r2SCAN+rVV10 with HSE06 band edges gives interstitial Se (Se_i) in monoclinic SbAs3Se6 in No. 11 a (+2/0) transition level above the valence band of 0.52 eV, a (+2/0) transition level below the conduction band of 0.43 eV, a (0/-2) transition level above the valence band of 0.73 eV and a (0/-2) transition level below the conduction band of 0.22 eV.
r2SCAN+rVV10 predicts that monoclinic CaCeAc2P4 in No. 10 has an energy above the ground-state hull of 55 meV per atom, an atomisation energy per atom of 5.13 eV/atom, a density of 5.68 g/cm³ and a ΔE_f with SOC of -1.578 eV/atom.
rVV10 predicts that monoclinic InGeS3 in No. 12 (-2% (001) biaxial strain) has a lowest optical phonon frequency at Γ (imaginary shown as negative) of 28.78 cm⁻¹.
r2SCAN+rVV10 gives trigonal TlLaI in No. 164 an energy above the ground-state hull of 0.0 meV per atom, an atomisation energy per atom of 3.80 eV/atom, a density of 7.06 g/cm³ and a ΔE_f with SOC of -1.147 eV/atom.
SCAN+rVV10 gives SnGeSi4 in P3m1 (-1.6% uniaxial strain along [0001]) a density of states N(E) averaged over approximately E_F ± 0.4 eV of 0.063 states/eV per atom.
r2SCAN+rVV10 predicts that Ge2Se3 in R-3m has a partial DOS of Ge 4s states at E_F per eV and Ge atom of 0.30, a partial DOS of Ge 4p states at E_F per eV and Ge atom of 0.088 and a partial DOS of Se 4p states at E_F per eV and Se atom of 0.44.
r²SCAN predicts that interstitial N (N_i) diffusion in trigonal silicon(IV) oxide in No. 154 (α-quartz, q=-3) (remark: r2SCAN's barrier changed by +0.39 eV from the smaller supercell to the larger, so it may not be converged in the cell's size; In r2SCAN another form that isn't compact lies up to 0.2 eV below the one that the barrier counts from; The lowest form's or the saddle's largest moves, in the smaller cell and then in HSE06, add up to over 0.8 Å, so HSE06's value is less sure) has an E_mig for 3D diffusion of 1.86 eV.
r²SCAN predicts that γ-lanthanum metaborate (spin-restricted) has a cell volume per atom of 9 Å³ per atom. When LaB3O6 (C2/c) is measured, the volume is 10.53 Å³/atom (diffraction).
r²SCAN predicts that monoclinic Ca2Pt2ZnSn3 in No. 8 has an imaginary part of the dielectric constant due to interband transitions at 0.5 eV of 41, an imaginary part of the dielectric constant due to interband transitions at 0.75 eV of 36, an imaginary part of the dielectric constant due to interband transitions at 1 eV of 27, an imaginary part of the dielectric constant due to interband transitions at 1.25 eV of 22, an imaginary part of the dielectric constant due to interband transitions at 1.5 eV of 20 and an imaginary part of the dielectric constant due to interband transitions at 2 eV of 18.
PBEsol gives LaCuAl in P-6m2 a density of states N(E) averaged over approximately E_F ± 0.2 eV of 1.042 states/eV per atom and a ⟨v_F⟩ of 2.885 10⁵ m/s.
BEEF-vdW predicts that tetragonal Cs2AuCl in No. 123 (remark: without LO-TO splitting) has a highest Γ-point phonon frequency of 96 cm⁻¹.
r²SCAN gives tetragonal Ga2Al2Sn in No. 127 a free-carrier plasma energy without interband screening of 8.67 eV, a lowest principal unscreened plasma frequency of 7.89 eV, a lowest plasmon energy of 14.20 eV, a Q_LSP (−ε′/ε″) at 633 nm of 3.2, a solar energy absorption of an opaque layer of 8 % and a T_vis of a 10 nm film of 9 %.
r2SCAN+rVV10 predicts that Ba2CaAl2Sb4 in C2/m has a ∂E_g/∂p of -48.5 meV/GPa, a calculated hydrostatic deformation potential of the gap (dE_g/dlnV) of 1.80 eV, a calculated a_V (lowest direct gap) of 1.85 eV and a hydrostatic bulk modulus of 37.1 GPa.
r²SCAN gives triclinic stannic pyrophosphate in No. 2 a frequency of the strongest Raman-active phonon of 309 cm⁻¹, a percentage contribution of the strongest mode to the total integrated Raman intensity of 22, a Raman scattering efficiency S of the strongest mode of 49 ×10⁻⁹ per cm per sr, a Raman scattering efficiency integrated over the whole spectrum of 230 ×10⁻⁹ per cm per sr and a directionally averaged high-frequency permittivity of 2.59.
r2SCAN+rVV10 predicts that C16H10F2N2 in P21/c has an energy above the ground-state hull of 303 meV per atom, an atomisation energy per atom of 5.37 eV/atom and a density of 1.59 g/cm³.
r²SCAN predicts that triclinic ScTi9N9 in No. 2 has a modulus of rigidity of 171 GPa and a Young's modulus of 420 GPa.
r2SCAN with HSE06 band edges gives interstitial H in B6As in R-3m (in the growth that favours it most) a formation energy (charge +1, Fermi level at VBM) of 0.15 eV, a formation energy (charge 0, Fermi level at VBM) of 3.22 eV and a formation energy (charge -1, Fermi level at VBM) of 5.63 eV.
vdW-DF3-opt1 predicts that monoclinic ordered Cd0.6Hg0.4Se0.8Te0.2 in No. 8 (remark: doubtful: it includes the strain energy of another functional's geometry) has a formation energy of -0.4 eV/atom.
HSE06 gives La-site Pt (Pt_La) in hexagonal lanthanum sesquioxide in No. 164 a (-1/-3) transition level above the valence band of 3.35 eV and a (-1/-3) transition level below the conduction band of 1.93 eV.
r²SCAN predicts that monoclinic neodymium sulfate hydroxide in No. 14 (remark: 4f levels left out) has an energy above the ground-state hull of 0.0 meV per atom and a density of 4.64 g/cm³.
HSE06 gives LuVO3 perovskite a highest V on-site moment magnitude within atom-centered spheres of 1.52 μ_B. Experiment gives LuVO3 (Pnma) an ordered moment of 1.18 μB (distorted perovskite, for V, 4.2 K, neutron diffraction).
HSE06 gives chalcopyrite zinc silicon diphosphide a calculated minimum vertical gap between the valence and conduction bands of 1.98 eV and a calculated energy gap including spin-orbit interaction of 1.98 eV. Experiment gives it a smallest direct gap of 3.03 eV (80 K, thermoreflection) and a band gap of 2.07 eV (experimental pseudodirect gap quoted from Landolt-Börnstein).
r²SCAN gives rhombohedral TlGeI3 in No. 148 a formation energy of -0.6 eV/atom.
r²SCAN gives orthorhombic Na2MgInF7 in No. 62 an elastic tensor component C11 of 109 GPa, an elastic tensor component C12 of 33.7 GPa, an elastic tensor component C13 of 32.3 GPa, an elastic tensor component C22 of 115 GPa, an elastic tensor component C23 of 35.0 GPa and an elastic tensor component C33 of 91.2 GPa.